Computed values

We ran r²SCAN+rVV10 on C15H15Cl2N3O4 in P-1, triclinic and found that its energy above the convex hull is 303 meV atom⁻¹, its E_coh is 4.84 eV per atom and its mass density is 1.56 g/cm^3.

We ran PET-OMat-S (machine-learned potential) on CdCN2 in I-4m2, tetragonal and found that its Hill shear modulus is 8.66 GPa, its polycrystalline Young's modulus (Hill) is 24.73 GPa, its elastic stiffness coefficient c11 is 75.92 GPa, its elastic stiffness coefficient c12 is 19.43 GPa, its elastic stiffness coefficient c13 is 63.87 GPa and its elastic stiffness coefficient c33 is 170.6 GPa.

We ran r²SCAN on MoCu2O5 in C2/m, monoclinic and found that its average volume per atom is 13 Å^3/atom.

We ran GGA-PBEsol on SnZnBr6 in R-3, rhombohedral and found that its lowest optical-branch frequency at the BZ center (negative for an imaginary mode) is 36.30 cm⁻¹.

We ran GGA-PBEsol on CdCa2BaSi2O8 in P-3m1, trigonal and found that its average volume per atom is 13 Å^3/atom.

We ran GGA-PBEsol on TlKCl2(110) in Fm-3m, cubic (5.3 Å film) and found that its surface EA is 1.7 eV.

We ran GGA-PBEsol on Ga3NP2 in P3m1, trigonal and found that its ΔH_f is -0.3 eV per atom.

We ran r²SCAN on Rh5MoSc2B2 in P4/mbm, tetragonal and found that its g(E_F) is 0.62 per eV per atom.

When In2La5Ge in Pbam, orthorhombic is calculated with r²SCAN, the ΔH_f is -0.6 eV per atom.

When Hf3Si2N6 in R-3m, rhombohedral is calculated with r²SCAN, the average volume per atom is 11 Å^3/atom.

We ran r²SCAN+rVV10 on SnAlPt in F-43m, cubic and found that its calculated band gap is 0.0 eV.

When Mg2LiBa in P4/mmm, tetragonal is calculated with MS0, the average DOS within approximately ±0.2 eV of the Fermi level is 1.022 states/eV per atom and the mean Fermi velocity ⟨v_F⟩ is 3.884 10⁵ m/s.

When amorphous Al59B25Ti16 oxide is calculated with r²SCAN+rVV10 (remark: a learned potential made the glass), the ρ is 3.002 g/cm^3, the Young's modulus is 119.533 GPa, the average cation coordination is 4.380, the bond length averaged over all bonds is 1.759 Å and the formation energy E_f is -3.047 eV per atom.

We ran r²SCAN+rVV10 on C8H24Br2N4 in P21/c, monoclinic and found that its conduction-band effective mass is 1.20 m0.

We ran r²SCAN+rVV10 on Rb2CaCdCl6 in Fm-3m and found that its ΔH_f is -2.2 eV per atom.

We ran r²SCAN+rVV10 on Sn (100) [I41/amd]/Li2O (111) [Fm-3m] (remark: this method failed a lab check: work of separation) and found that its work per unit area to separate the interface into two free surfaces is 0.48 J/m2.

We ran r²SCAN on Zr4GeC2 in Cmcm, orthorhombic and found that its rigidity modulus is 100 GPa and its Young's modulus is 251 GPa.

When GaAlAgLiS4 in I-4, tetragonal is calculated with r²SCAN, the conduction-band effective mass is 0.30 m0.

When electrons in V2O5 in P21/c is calculated with HSE06+SOC, the Seebeck coefficient α for a doping density of 1e+18/cm³ at 600 K is -668 μV/K, the Seebeck coefficient α for a doping density of 1e+19/cm³ at 600 K is -471 μV/K, the Seebeck coefficient α for a doping density of 1e+20/cm³ at 600 K is -282 μV/K and the Seebeck coefficient α for a doping density of 1e+21/cm³ at 600 K is -129 μV/K.

We ran r²SCAN on pseudowollastonite-type SrSiO3 (at 600 K) and found that its κ_lat is 1.7 W/(m·K), its κ_L (isotopically pure) is 1.7 W/(m·K), its lattice thermal conductivity including grain-boundary scattering (100 nm grains) is 1.5 W/(m·K), its thermal diffusivity α (lattice only) is 0.69 mm²/s, its constant-volume heat capacity is 2.46 MJ/(m³ K) and its heat-capacity-weighted relative anharmonic linewidth (% of phonon frequency) is 4.9.

We ran r²SCAN+rVV10 on Sb2Te3 in Pmma and found that its incompressibility is 31 GPa. When Sb2Te3 (alpha, rhombohedral, R-3m) is measured, the bulk modulus is 36.1 GPa (powder, equation of state from earlier experiments).

We ran r²SCAN on IrCu4Zn5 in P4/mmm and found that its g(E_F) is 0.25 per eV per atom.

When TiTaN2 in Pmc21, orthorhombic is calculated with PET-OMAD-S (machine-learned potential), the lowest optical-branch frequency at the BZ center (negative for an imaginary mode) is 66.86 cm⁻¹.

When Hf6ScN8 in Fm-3m, cubic is calculated with r²SCAN, the interband imaginary permittivity ε″ at 0.5 eV is 2.1, the interband imaginary permittivity ε″ at 0.75 eV is 0.44, the interband imaginary permittivity ε″ at 1 eV is 0.19, the interband imaginary permittivity ε″ at 1.25 eV is 0.14, the interband imaginary permittivity ε″ at 1.5 eV is 0.17 and the interband imaginary permittivity ε″ at 2 eV is 2.6.